Computed values

Q: What does r2SCAN give for V₂IrPd (P4/mmm)?
A: The net magnetic moment μ is 0.00 μ_B/atom.

Q: What does HSE06 give for Sr₂Ca₂Bi₃PaO₁₂ (P1)?
A: The net magnetic moment μ is 0.00 μ_B/atom.

Task: estimate the r2SCAN result for Ta4Si3 (I4/mcm).
Answer: net magnetic moment μ 0.00 μ_B/atom

Q: What does r²SCAN+rVV10 give for Tl₂Ce₂TiS₆ (C2/m)?
A: The net magnetic moment μ is 0.00 μ_B/atom.

Task: estimate the HSE06 result for Li3Nb7O19 (P63).
Answer: net magnetic moment μ 0.00 μ_B/atom

Measurements on ScFe2 (P63/mmc) find a net moment of 0.773 μB/atom (at 4 K, from magnetisation isotherms, on a powder).
Task: estimate the vdW-DF-cx result for C14 ScFe₂.
Answer: net magnetic moment μ 0.82 μ_B/atom

Q: What does r²SCAN+rVV10 give for IrCo₇ (Fm-3m) (at the lattice parameters of IrRh₇)?
A: The net magnetic moment μ is 1.87 μ_B/atom.

Q: What does r2SCAN give for Mn4FeRu3Ni4In4 (P-43m)?
A: The net magnetic moment μ is 1.23 μ_B/atom.

Q: What does PBEsol give for TaGe (P2₁3)?
A: The net magnetic moment μ is 0.00 μ_B/atom.

Task: estimate the r2SCAN result for ErMnNi4 (F-43m) (remark: 4f moments left out).
Answer: net magnetic moment μ 0.94 μ_B/atom

Q: What does HSE06 give for Cu4Ni2SiGeO10 (Cm) (+0.75% uniaxial strain along [001])?
A: The net magnetic moment μ is 0.44 μ_B/atom.

Task: estimate the r2SCAN result for Y5RuIn4 (P4/mmm).
Answer: net magnetic moment μ 0.00 μ_B/atom